The measured electron affinity of arsenic is 0.80 eV. The measured electron affinity of selenium is 2.02 eV. For bromine, the electron affinity is 3.36 eV. Krypton has no positive electron affinity: its atomic anion is unbound. The element rubidium has an electron affinity of 0.49 eV. Strontium has an electron affinity of 0.052 eV.